Computed values

Crystal	Symmetry	Case	Method	Remark	Result	experiment
GeO	R3m	-	r2SCAN+rVV10	-	magnetic moment per atom 0.00 μB per atom	-
Cu(OH)F	P21	-	r2SCAN+rVV10	-	ferromagnetic stabilization energy relative to the lowest competing magnetic order -38 meV per magnetic atom	-
rutile germanium dioxide	P42/mnm, #136	-1.2% biaxial strain parallel to (001)	HSE06	-	calculated lowest direct bandgap 3.697 eV	unstrained GeO2 (rutile, P42/mnm): band gap 4.68 eV
Ga1 O2 Pd1	R-3m, #166	-	r2SCAN	-	D_calc 7.66 g/cc; formation energy with respect to competing phases 21 meV atom⁻¹; crystal binding energy relative to isolated atoms 4.58 eV per atom; total DOS at the Fermi energy 0.11 per eV per atom	-
ZrAl2Si	I4/mmm	-	PBE	-	D_calc 4.26 g/cc; formation energy with respect to competing phases 29 meV atom⁻¹; crystal binding energy relative to isolated atoms 4.87 eV per atom; total DOS at the Fermi energy 0.45 per eV per atom	-
Au1 O2 Sc1	R-3m, #166	-	r2SCAN	-	ΔE_f -2.43 eV per atom	-
rock-salt yttrium monosulfide	-	uniaxial strain ∥ [110]: -1%	r2SCAN	-	lowest Γ-point phonon frequency excluding acoustic modes (imaginary reported as negative) 289.7 cm-1; λ 0.735; electronic mean free path at T = 300 K 4.093 nm	-
As2 Cu2 Th1(0001) surface	P-3m1, #164	-	r2SCAN+rVV10	-	surface ionization potential 4.63 eV	-
Cd2 P2 Sr1	P-3m1, #164	in the unit cell of CaCd2P2	PBEsol	-	average nearest-neighbor distance 2.666 angstrom; mean bond length between the Sr site and its 6 nearest neighbours 2.996 angstrom	-
RbMn2AlO6	P2/m	-	r2SCAN+rVV10	-	D_calc 3.81 g/cc; formation energy with respect to competing phases 14 meV atom⁻¹; crystal binding energy relative to isolated atoms 5.29 eV per atom	-
AuSb8	P-3m1	-	r2SCAN	-	atomic volume 29.5 Å3/atom	-
Cs1 In4 Sc1 Te8	C2/m, #12	-	r2SCAN+rVV10	-	ΔE_f -0.72 eV per atom	-
AgTcO(PO4)	Pna21	-	r2SCAN	-	maximum on-site magnetic moment 1.29 μ_B; spontaneous magnetization 0.00 T; ferromagnetic stabilization energy relative to the lowest competing magnetic order -279 meV per magnetic atom	-
CuPt-ordered GaAlAs2	R3m, #160	-	PBEsol	-	calculated largest energy gap near the Fermi level 0.657 eV; calculated energy of the lowest unoccupied state relative to the highest occupied state 0.657 eV	-
HfO2	P3221	-	PBEsol	-	lowest Γ-point phonon frequency excluding acoustic modes (imaginary reported as negative) 24.28 cm-1	-
HfTe2	P63mc	sheet, 3 layers	PBE+D3(BJ)	-	energy of cleavage 0.49 J m-2	-
Cs1 Fe1 O8 S2	P-3m1, #164	-	r2SCAN+U	-	calculated E_g (direct) 2.20 eV	-
Bi1 Sn2 Te2	R3m, #160	-	r2SCAN	-	D_calc 7.32 g/cc; crystal binding energy relative to isolated atoms 2.73 eV per atom; total DOS at the Fermi energy 0.514 per eV per atom	-
LiH	Fm-3m	-	HSE06	-	calculated lowest direct bandgap 3.988 eV	-
chalcopyrite LiGaTe2	I-42d	at 0.5 GPa	LDA	-	hole effective mass m_h* harmonically averaged over directions 0.321 m0	-
fcc zirconium	-	-	r2SCAN	-	λ 1.318; electronic mean free path at T = 300 K 1.927 nm	Zr (hcp, P63/mmc): electron–phonon coupling constant 0.41
nickel orthosilicate olivine	-	-	r2SCAN+U	the magnetic order is undecided	maximum on-site magnetic moment 1.72 μ_B; spontaneous magnetization 0.33 T; ferromagnetic stabilization energy relative to the lowest competing magnetic order -4 meV per magnetic atom	ordered moment 2.08 μB (for Ni, 2 K, neutron powder diffraction)
H2O2	P41212	-	HSE06	-	electronic dielectric constant 2.05; lowest optical phonon frequency at Γ 70 cm-1; highest optical phonon frequency for q → 0 including the nonanalytic term 3480 cm-1	-
Ta2Si	I4/mcm	-	SevenNet-l3i5 (machine-learned potential)	-	ΔE_f -0.56 eV per atom	formation enthalpy -30 kcal/mol, or -0.434 eV/atom (298 K)
F8 Fe1 Mn1	Imm2, #44	-	r2SCAN+U	-	formation energy with respect to competing phases 37 meV atom⁻¹	-
Na3SbO4 (sodium orthoantimonate)	P2/c, #13	-	HSE06	-	ΔE_f -1.67 eV per atom	Na3SbO4 (phase not stated): formation enthalpy -352 kcal/mol (298 K)
MgCN2 (magnesium cyanamide)	R-3m, #166	-	r2SCAN	-	D_calc 2.472 g/cc; average nearest-neighbor distance 1.467 angstrom; a-axis length 3.255 angstrom; c-axis lattice parameter 14.13 angstrom; mean bond length between the Mg site and its 6 nearest neighbours 2.192 angstrom	a = 3.273, c = 14.128 Å (powder X-ray diffraction)
SrUO4	Pbcm	-	r2SCAN	-	D_calc 7.22 g/cc; formation energy with respect to competing phases 19 meV atom⁻¹; crystal binding energy relative to isolated atoms 6.54 eV per atom	-
Ag3 Ta1	Pm-3m, #221	-	EAM (force field)	-	lowest Γ-point phonon frequency excluding acoustic modes (imaginary reported as negative) 113.5 cm-1	-
In	I4/mmm	at 1 GPa	AM05	-	density of electronic states g(E) within roughly 0.2 eV on either side of the Fermi level 0.438 states/eV per atom; Fermi velocity averaged over the Fermi surface 15.40 10⁵ m/s; isotropically averaged Drude plasma energy 10.96 eV; Drude plasma frequency for light polarized in the basal plane 11.16 eV; unscreened plasma frequency along c 10.56 eV; direction-averaged ρλ 6.784 10⁻¹⁶ Ω m²	In (I4/mmm) at ambient pressure: plasma energy 10.9 eV (unrestricted Drude plus two-Lorentz fit)
In2 Li1 Nb2 Ti1	P4mm, #99	-	isotropic Eliashberg theory in PBEsol	-	isotropic Eliashberg T_c 2.7 K	-
epsilon-tantalum nitride	P-62m, #189	applied [11-20]–[1-100] shear of +1.5%	PET-OMat-S (machine-learned potential)	-	strain energy 1.396 meV atom⁻¹; tangential stress 2.437 GPa	-